r2SCAN with HSE06 band edges gives H at an interstitial site (H_i) in ZnZrNb2O8 (zinc zirconium niobium oxide) in P2, #3 a (0/+1) level relative to the valence band maximum of 4.19 eV, a (0/+1) level's depth below the conduction band minimum of 0.67 eV, a (−1/0) level relative to the valence band maximum of 4.36 eV and a (−1/0) level's depth below the conduction band minimum of 0.50 eV.
r2SCAN with spin–orbit coupling gives CoAs2 in Pnnm (remark: The undoped crystal's own electrons and holes change the coefficient by 10 μV/K or more up to 10²¹ per cm³ at 300 K, up to 10²¹ at 600 K and up to 10²¹ at 900 K, and the second set's often at heavier doping and lower temperature too. Those values, of which some even have their sign reversed, hang on the overlap, and on giving electrons and holes the same relaxation time. r2SCAN can close a real gap. HSE06 gives these bands no gap) a relaxation-time-normalized electrical conductivity of the undoped crystal parallel to the a axis at 300 K of 100 ×10¹⁸ per Ω m s, a relaxation-time-normalized electrical conductivity of the undoped crystal parallel to the a axis at 600 K of 100 ×10¹⁸ per Ω m s, a relaxation-time-normalized electrical conductivity of the undoped crystal parallel to the a axis at 900 K of 100 ×10¹⁸ per Ω m s, an undoped conductivity σ along lattice vector b divided by scattering time τ at 300 K of 96 ×10¹⁸ per Ω m s, an undoped conductivity σ along lattice vector b divided by scattering time τ at 600 K of 96 ×10¹⁸ per Ω m s and an undoped conductivity σ along lattice vector b divided by scattering time τ at 900 K of 97 ×10¹⁸ per Ω m s.
r2SCAN+rVV10 predicts that W3MoSe4S4 in P3m1 (at 300 K) has a median velocity of phonons carrying heat along the worst-conducting direction of 1.3 km/s and a median lifetime of heat-carrying phonons along the direction of lowest thermal conductivity of 200 ps.
DFT (r2SCAN) gives intermetallic MnGa in I41/amd, #141 an energy advantage of parallel spin alignment over the best alternative arrangement of 47 meV per magnetic atom.
r2SCAN+rVV10 predicts that C12H22CaO14 in C2, #5 has a main component V_zz of the EFG tensor at Ca of 0.63 ×10²¹ V/m², an asymmetry parameter of the electric field gradient at Ca of 0.92, an abs(C_Q) for Ca of 0.618 MHz and a highest NQR transition frequency for Ca of 0.120 MHz.
r2SCAN+rVV10 predicts that I4/mmm WSi2(001) on I41/amd YSi2(001) has an ideal work of separation of 2.58 J/m^2, a minimum interfacial distance of 2.28 Å and a work function difference (film minus the substrate) of 0.118 eV.
DFT (r2SCAN) gives C3 S6 Sc1 Ta6 in C2/m, #12 a Fermi-level density of states of 0.24 per eV per atom.
r2SCAN with HSE06 band edges predicts that a Si atom occupying a P lattice site (Si_P) in SrAgP (strontium silver phosphide) in P63/mmc, #194 (at the defect's most favorable μ limit) has an E_form (E_F at midgap) of -0.05 eV.
DFT (r2SCAN) gives KSr3IrO6 (potassium strontium iridium oxide) in R-3c, #167 a conduction-band density-of-states effective mass of 11 m_e, an electron effective density of states (Nc) at 300 K of 9.2e+20 per cm³, an E(next same-spin CB) − E(lowest CB) of 0.00 eV, a m_h* of 2.3 m_e, a m_dh* of 2.2 m_e and a N_v at 300 K of 8e+19 per cm³.
DFT (r2SCAN) predicts that B3 ZnO has a crystal density of 5.73 g/cm^3, an energy above the lowest-energy combination of other phases of 9 meV per atom and an E_coh of 3.78 eV per atom. Measurements on ZnO (hexagonal, P63mc) find a cohesive energy of 3.7563 eV per atom (0 K). Measurements on ZnO (wurtzite, P63mc) find a density of 5.675 g/cm³ (298 K, X-ray).
PET-OMAD-S+D3(BJ) (machine-learned potential) gives In2S2Se in Imm2 a mean atomic volume of 25.0 A^3/atom.
BEEF-vdW gives LiLaNiSn in F-43m a mean atomic volume of 20.0 A^3/atom.
DFT (r2SCAN) predicts that Rb2Al2SnSi in P4mm has a theoretical band gap including spin-orbit coupling of 0.00 eV.
hybrid DFT (HSE06) predicts that a disordered solid solution of HgSe1−xTex (x = 0.881) in P3221, #154 has a theoretical band gap including spin-orbit coupling of 0.96 eV, a theoretical lowest direct bandgap of 1.22 eV and a theoretical band-gap bowing of 0.15 eV.
r2SCAN+U gives Fe1 O6 Sb2 in P42/mnm, #136 an average atomic basin volume of iron from Bader analysis of 9.1 Å3, an average atomic basin volume of antimony from Bader analysis of 9.1 Å3 and an average atomic basin volume of oxygen from Bader analysis of 12.6 Å3.
r2SCAN+U shifted to the HSE06 gap predicts that As1 Co1 O4 in I41md, #109 has a RI at 589 nm (polarization ⊥ c) of 2.26 and a refractive index for 589 nm light polarised parallel to the c-axis of 2.44.
hybrid DFT (HSE06) gives Gd6BCl12 in R-3 a theoretical lowest direct bandgap of 0.59 eV.
r2SCAN+rVV10 gives K3NpTi2Se6 (potassium neptunium titanium selenide) in C2/m, #12 a Np local moment of 3.63 Bohr magnetons and a Ti local moment of 0.93 Bohr magnetons.
the study of adsorption in HSE06+D4 (starting from r2SCAN+rVV10's structures) predicts that stannite Cu2MgSnS4 (0 0 1) has a HSE06-D4 E_ad of H of 1.08 eV.
r2SCAN+rVV10 predicts that C10H12Cl2CuO6 in C2/c has a K_0 of 25 GPa.
hybrid DFT (HSE06) predicts that Li2FeP2O7 in P21 has a theoretical lowest direct bandgap of 4.18 eV.
DFT (r2SCAN) predicts that intermetallic La2Mg4NiPt in Amm2, #38 has an average atomic basin volume of lanthanum from Bader analysis of 26.6 Å3, an average atomic basin volume of magnesium from Bader analysis of 12.4 Å3, an average atomic basin volume of nickel from Bader analysis of 37.9 Å3 and an average atomic basin volume of platinum from Bader analysis of 42.7 Å3.
r2SCAN with spin–orbit coupling gives Au1 O3 Se1 in P-1, #2 (remark: The undoped crystal's own electrons and holes change the coefficient by 10 μV/K or more up to 10¹⁸ per cm³ at 900 K, and the second set's often at heavier doping and lower temperature too. Those values hang on the gap, and on giving electrons and holes the same relaxation time. r2SCAN usually makes a gap too narrow. HSE06 gives these bands a gap of 2.17 eV) an undoped thermopower S at 600 K with relaxation time inversely proportional to the DOS of -265 μV/K and an undoped thermopower S at 900 K with relaxation time inversely proportional to the DOS of -133 μV/K.
r2SCAN with spin–orbit coupling gives YMnGa2 in Cmcm an orbital magnetic moment of yttrium with spins along c of -0.001 Bohr magnetons.
r2SCAN+rVV10 gives the (131) surface of TiWO4 in Cmcm a surface energy per unit area of 1.58 J/m^2.
Boltzmann equation in r2SCAN+rVV10 gives rock-salt PbTe in Fm-3m a ratio of coherence conductivity κ_c to total lattice thermal conductivity κ_L at 300 K (BTE with the r2SCAN functional) of 5.56 %, a κ_L anisotropy (max/min) at 300 K from the r²SCAN phonon BTE of 1.00, a κ_lat along the lowest-conductivity axis (T = 300 K, BTE, r²SCAN) of 1.77 W/(m·K), a mean ratio of phonon line width to phonon frequency at 300 K (DFT-BTE, r2SCAN) of 5.33 % and a r2SCAN BTE lattice thermal conductivity at 300 K, averaged over x, y and z of 1.77 W/(m·K). In the lab, it shows a thermal conductivity of 2 W/(m K) (300 K).
DFT (r2SCAN) gives Ge1 S1 in P42/mnm, #136 a main component V_zz of the EFG tensor at Ge of -3.74 ×10²¹ V/m², an asymmetry parameter of the electric field gradient at Ge of 0.95, an abs(C_Q) for Ge of 17.7 MHz, a highest NQR transition frequency for Ge of 2.72 MHz, a main component V_zz of the EFG tensor at S of 0.91 ×10²¹ V/m² and an asymmetry parameter of the electric field gradient at S of 0.79.
r2SCAN shifted to the HSE06 gap with spin–orbit coupling predicts that Bi1 Br2 Sb1 Sr4 in P2/m, #10 has a long-wavelength limit of the optical refractive index n_∞ of 2.56, an electronic dielectric constant of 6.55, a real part of the complex refractive index at 589 nm of 2.84, a long-wavelength Δn of 0.036, a double refraction for 589 nm light of 0.222 and a direct-transition absorption onset at α = 1 × 10⁴ cm⁻¹ of 1.15 eV.
rVV10 predicts that a 2D form of Se2 Sn1 Te2 Ti1 in P2/m, #10 (2L) has a cleavage energy of 0.46 J/m^2.
r2SCAN+rVV10 gives C10H20N4O3 in P-1, #2 a conduction-band density-of-states effective mass of 1.2 m_e, an electron effective density of states (Nc) at 300 K of 3.3e+19 per cm³, a splitting between the lowest and second-lowest conduction bands of 0.27 eV, a m_h* of 8.7 m_e, a m_dh* of 7.7 m_e and a N_v at 300 K of 5.3e+20 per cm³.
DFT (r2SCAN) gives intermetallic WNiIr in Imm2, #44 a mean atomic volume of 13.5 A^3/atom.
DFT (r2SCAN) gives In6 Li6 Mg6 Se1 Te17 in P1, #1 a mean atomic volume of 33.2 A^3/atom.